Simulation summary

Q: What does r²SCAN give for SnPb4Si3 [Amm2]?
A: The volume is 31.8 Å³ per atom.

Q: What does the study of a defect in HSE06 (on r2SCAN's structures) give for a sulfur-site vacancy in Cu<sub>2</sub>Cd<sub>3</sub>Ge<sub>4</sub>S<sub>12</sub> [I-4]?
A: The defect's donor level by HSE06, below the conduction-band bottom is 1.73 eV and the distance of the anion vacancy's deepest level from a band edge, by HSE06 is 0.74 eV.

Task: estimate the r²SCAN result for a neutral lanthanum-site vacancy in La<sub>5</sub>Ir<sub>2</sub> [C2/c] (Wyckoff site 8f, x = 0.22, y = 0.06, z = 0.33, La-rich chemical potential).
Answer: formation energy 1.82 eV

Task: estimate the MACE-MPA-0 (machine-learned potential) result for Ni<sub>15</sub>In<sub>4</sub>Sn [P4/mmm].
Answer: elastic constant C44 96.91 GPa and Poisson's ratio (Hill average) 0.300

Task: estimate the HSE result for Ca<sub>2</sub>OBr<sub>2</sub> [P2<sub>1</sub>/c].
Answer: calculated least direct gap 5.44 eV

Q: What does r2SCANh give for Zn<sub>3</sub>Si<sub>2</sub>P<sub>6</sub>H<sub>4</sub> [I-42d] (remark: without LO-TO splitting)?
A: The highest zone-center phonon frequency is 2489 cm⁻¹.

Q: What does r²SCAN give for Pr3Zn11 [Immm]?
A: The unscreened plasma energy of free electrons is 3.37 eV, the least unscreened plasma energy over polarisations is 2.72 eV, the lowest plasmon is 12.89 eV, the plasmonic quality −ε1/ε2 at 633 nm is 0.25, the sunlight absorbed by an opaque piece is 37 % and the daylight through a 10 nm film is 20 %.

Task: estimate the r²SCAN result for EuTaO4 [P2/c].
Answer: elastic constant (C44) 68.1 GPa, elastic constant (C55) 72.3 GPa, elastic constant (C66) 69.3 GPa, elastic constant (C15) 18.0 GPa, elastic constant (C25) -9.5 GPa and elastic constant (C35) 10.4 GPa

Task: estimate the r²SCAN result for iridium-193 Mössbauer spectra of ScMgIrPt [P4mm].
Answer: isomer shift against Ir metal (Ir) 0.43 mm/s

Task: estimate the r²SCAN result for Pd2PtCd [Cmmm].
Answer: plasma frequency 5.97 eV, rms Fermi velocity 5.96 ×10⁵ m/s, resistivity times mean free path 8.87 ×10⁻¹⁶ Ω m², lowest plasma frequency 5.01 eV, highest plasma frequency 6.97 eV and resistivity times mean free path along best axis 6.46 ×10⁻¹⁶ Ω m²

Q: What does BEEF-vdW give for ZrTeHBr [R3m] (on the lattice of ZrTeHI) (remark: without LO-TO splitting)?
A: The highest zone-center phonon frequency is 892 cm⁻¹.

Task: estimate the r2SCAN+U+rVV10 result for TlCoMnCl6 [P1].
Answer: volume 26.1 Å³ per atom

Q: What does r²SCAN give for Sr<sub>2</sub>CuSn<sub>6</sub> [Amm2]?
A: The states at Fermi level with spin-orbit coupling is 0.36 per eV per atom.

Task: estimate the HSE result for the nitrogen–carbon complex (N<sub>O</sub>–C<sub>Al</sub>) in alpha-Al<sub>2</sub>O<sub>3</sub> [R-3c] (remark: C_Al–N_O(+4) has rearranged away from the named sites).
Answer: binding energy (positive if they attract) (C_Al(+1) + N_O(+3) → C_Al–N_O(+4)) 2.75 eV

Task: estimate the r2SCAN with HSE06 band edges result for an Er contact on ZnS(110) (remark: this method failed a lab check: a barrier's change between two contacts on one III–V crystal; this method failed a lab check: a barrier's change between two nitrides or other such compounds on Si or Ge; 4f levels left out).
Answer: electron barrier 0.614 eV and hole barrier 2.74 eV

Experimentally, BaO (Fm-3m) has a surface electron affinity of 0.57 eV (powder, quoted from Tsou and Hensley).
Q: What does GGA-PBEsol give for the (11-20) face of NiAs-type BaO [P6<sub>3</sub>/mmc] (film thickness 11.2 Å)?
A: The surface electron affinity is 0.80 eV.

Q: What does r²SCAN give for Ca<sub>4</sub>PdGe<sub>3</sub> [Pmm2]?
A: The wavelength (dip in reflectance) is 410 nm and the reflectance (dip in reflectance) is 38 %.

Task: estimate the r2SCAN with HSE06 band edges result for aluminum on the tin site in Li<sub>2</sub>CdSnS<sub>4</sub> [Pmn2<sub>1</sub>] (in the growth regime where the defect forms most readily).
Answer: formation energy with Fermi level in mid gap 0.52 eV

Task: estimate the r²SCAN result for SrGa<sub>2</sub>Ge<sub>2</sub> [P-3m1].
Answer: interband ε2 (0.5 eV) 8.2, interband ε2 (0.75 eV) 4.0, interband ε2 (1 eV) 2.4, interband ε2 (1.25 eV) 4.3, interband ε2 (1.5 eV) 15 and interband ε2 (2 eV) 17

Task: estimate the B3LYP result for portlandite Ca(OH)<sub>2</sub>.
Answer: calculated least direct gap 6.07 eV

Q: What does r²SCAN give for La5Ni5Cu2 [C2/m]?
A: The plasma frequency is 2.64 eV, the rms Fermi velocity is 2.83 ×10⁵ m/s, the resistivity times mean free path is 21.6 ×10⁻¹⁶ Ω m², the lowest plasma frequency is 2.15 eV, the highest plasma frequency is 3.05 eV and the resistivity times mean free path along best axis is 17.5 ×10⁻¹⁶ Ω m².

Q: What does MS2 give for CaTi2O4-type MgCr<sub>2</sub>O<sub>4</sub>?
A: The isotropic shear modulus is 104 GPa, the isotropic Young's modulus is 267 GPa, the isotropic Poisson's ratio is 0.281, the elastic constant C11 is 389 GPa, the elastic constant C12 is 125 GPa and the elastic constant C13 is 77.4 GPa.

Q: What does r2SCAN+rVV10 give for Cu2HgSnTe3S [Cm]?
A: The rms displacement at 298 K (Sn, a) is 0.121 Å, the rms displacement at 298 K (Sn, b) is 0.112 Å, the rms displacement at 298 K (Sn, c) is 0.112 Å, the rms displacement at 298 K (Te, a) is 0.124 Å, the rms displacement at 298 K (Te, b) is 0.113 Å and the rms displacement at 298 K (Te, c) is 0.121 Å.

Q: What does r²SCAN give for Fe2Sn [Pnma]?
A: The sizes of spin moments (with spin-orbit coupling, Fe) is 2.79 μB and the net spin moment (with spin-orbit coupling) is 5.30 μB per formula unit.

Q: What does r2SCAN+rVV10 give for K<sub>2</sub>AgSbCl<sub>8</sub> [P-1]?
A: The formation energy is -1.35 eV per atom.

Task: estimate the r2SCAN+rVV10 result for InGa<sub>3</sub>Se<sub>4</sub> [P6<sub>3</sub>mc].
Answer: formation energy -0.65 eV per atom

Q: What does r²SCAN give for the (100) face of UMoC<sub>2</sub> [Pnma] (outermost layer UMo, subsurface C)?
A: The surface energy is 3.24 J/m².

In the lab, Mn2P2O7 (C2/m) shows a = 6.62, b = 8.578, c = 4.538 Å (powder, 296 K, X-ray diffraction, on the paper's own axes).
Q: What does r2SCAN+rVV10 give for thortveitite-type Mn<sub>2</sub>P<sub>2</sub>O<sub>7</sub>?
A: The lattice constant a is 6.617 Å, the lattice constant b is 8.533 Å, the lattice constant c is 4.527 Å and the cell angle β is 102.62 degrees.

Task: estimate the r²SCAN result for LaPd<sub>3</sub>Ge [I4mm].
Answer: shear modulus 34.5 GPa, Young's modulus 94.5 GPa, Poisson ratio 0.37, density 9.15 g/cm³, hydrostatic bulk modulus 120 GPa and universal anisotropy index 0.18

Task: estimate the r²SCAN result for the (001) face of Sc<sub>6</sub>MgIn [P4/mmm] (outermost layer ScMg, subsurface 2 Sc).
Answer: work function 3.22 eV

Task: estimate the r2SCAN+rVV10 shifted to the HSE06 gap result for C<sub>20</sub>H<sub>14</sub>CdN<sub>16</sub>S<sub>2</sub> [P-1].
Answer: refractive index at long wavelengths 1.85, electronic permittivity 3.42, refractive index at 589 nm 1.90, birefringence at long wavelengths 0.351, birefringence at 589 nm 0.388 and Abbe number 22

Task: estimate the r2SCAN+rVV10 result for Sr<sub>6</sub>PdN [C2/m].
Answer: elastic constant (C46) -2.8 GPa